Compound  Space group  Case  Functional  Remark  Result  experimental value
SnBeP2  I-42d  temperature: 300, grain: 20, mass of: Be, mass: 118.7  Boltzmann equation in PET-MAD, on a structure that the potential relaxed and DFT didn't, with Be's mass set to 118.7  -  share of the lattice thermal conductivity that is tunnelling between modes at 300 K by the Boltzmann equation in a learned potential, with one element's mass changed 0.62 %; share of the heat-carrying phonons' scattering that is by four-phonon collisions at 300 K by the Boltzmann equation in a learned potential, with one element's mass changed 18.3 %; free path beyond which half of the heat is carried at 300 K by the Boltzmann equation in a learned potential, with one element's mass changed 184.3 nm; lattice thermal conductivity along a at 300 K by the Boltzmann equation in a learned potential, with one element's mass changed 45.88 W/(m K); lattice thermal conductivity along b at 300 K by the Boltzmann equation in a learned potential, with one element's mass changed 45.88 W/(m K); lattice thermal conductivity along c at 300 K by the Boltzmann equation in a learned potential, with one element's mass changed 46.05 W/(m K)  -
B2 RuGa  Pm-3m  -  BEEF-vdW  -  formation energy -0.27 eV per atom  formation enthalpy -70.8 kJ/mol (by direct synthesis calorimetry)
SmCaCsCl6  P-31c  -  r2SCAN+rVV10  4f levels left out  energy above hull 58 meV/atom; density 2.78 g/cm³  -
Pd5Mg4Na  P4/mmm  -  DFT (PBEsol)  -  bulk modulus 82 GPa  -
NdYbSe3  Cmcm  -  r2SCAN+rVV10  -  nearest neighbours (Yb–Se) 2.73 Å; nearest neighbours (Nd–Se) 2.92 Å  -
SnSe5  C2/m  electron transport  HSE06 + SOC  -  Seebeck coefficient at 900 K (doping 1e+18 per cm³) -366 μV/K; Seebeck coefficient at 900 K (doping 1e+19 per cm³) -392 μV/K; Seebeck coefficient at 900 K (doping 1e+20 per cm³) -217 μV/K; Seebeck coefficient at 900 K (doping 1e+21 per cm³) -78 μV/K  -
Bi2Ti2O7  Fd-3m  electrons  HSE06 + SOC  -  Seebeck coefficient at 300 K (doping 1e+18 per cm³) -621 μV/K; Seebeck coefficient at 300 K (doping 1e+19 per cm³) -424 μV/K; Seebeck coefficient at 300 K (doping 1e+20 per cm³) -236 μV/K; Seebeck coefficient at 300 K (doping 1e+21 per cm³) -97 μV/K  -
PuTlRb2Cl6  P21/c  -  r2SCAN+U  -  energy above hull 24 meV/atom; density 3.99 g/cm³  -
Al3Co4Ta  I4/mmm  -  r2SCAN meta-GGA  -  site moments (Ta) -0.15 μB; site moments (Co) 0.77 μB  -
AgNCO  P21/m  sheet, 1 layer  HISS  -  surface electron affinity 4.01 eV  -
FeZnLiO3  C2  -  PBEsol+DMFT  -  largest lasting moment of a d shell in the paramagnet 4.711 μB; largest instantaneous moment of a d shell 4.737 μB  -
β-tungsten monoboride  Cmcm  T/K = 300  r2SCAN meta-GGA  metallic, and in good metals electrons carry most of the heat; the lattice part leaves out scattering by electrons, so may be too high  electronic thermal conductivity by Wiedemann Franz at 300 K 56 W/(m K); lattice thermal conductivity (a) 31 W/(m K); lattice thermal conductivity (b) 33 W/(m K); lattice thermal conductivity (c) 36 W/(m K)  WB (I41/amd): thermal conductivity 46.89 W/(m K)
K3WOS4H  Pmn21  -  r2SCAN+rVV10  -  field gradient Vzz (H) 2.20 ×10²¹ V/m²; field gradient's asymmetry (H) 0.01; quadrupole coupling size (H) 0.152 MHz; highest NQR line (H) 0.114 MHz  -
BaSbSe2F  P-1  -  r2SCAN+rVV10  -  bulk modulus 27 GPa  -
a-Ga0.52In0.35W0.13O1.695  -  -  r2SCAN meta-GGA  a learned potential made the glass  static dielectric constant 14.472  -
AuF  P21/m  -  r2SCAN+rVV10  -  colour CIELAB (L*) 66; colour CIELAB (a*) -1; colour CIELAB (b*) 3; colour CIELAB (C*) 3  -
TaLi3S4  P-43m  -  SOGGA  -  static dielectric constant 3.9  -
GaMg5La6  Cmmm  -  r2SCAN meta-GGA  -  elastic constant (C44) 36.8 GPa; elastic constant (C55) 35.8 GPa; elastic constant (C66) 9.6 GPa  -
TlScK2I6  R3  -  HISS  -  computed band gap 3.64 eV  -
K2V3O8  P4bm  (100) surface, ending in O over K  r2SCAN+U  -  filled surface states above valence top 0.21 eV; tensile surface stress averaged over directions 0.9 N/m  -
Y2Si  C2/m  -  r2SCAN meta-GGA  -  elastic constant (C46) -6.7 GPa  -
NH4NiMoSe4  P1  -  r2SCAN+rVV10  -  mean field temperature 73 K; Curie Weiss temperature -31 K; magnon bandwidth 48 meV; fastest magnon speed 26 km/s  -
AlCdAsS  R3m  -  DFT (PBEsol)  -  elastic Debye temperature 295.1 K  -
Pt2Li3As  I41/amd  -  r2SCAN meta-GGA  -  electrons per atom (filled shells, Pt 5d) 9.1; band centre from the Fermi level (filled shells, Pt 5d) -3.25 eV; electrons per atom (filled shells, As 4s) 1.7; band centre from the Fermi level (filled shells, As 4s) -11.61 eV; electrons per atom (filled shells, As 4p) 4.0; band centre from the Fermi level (filled shells, As 4p) -3.98 eV  -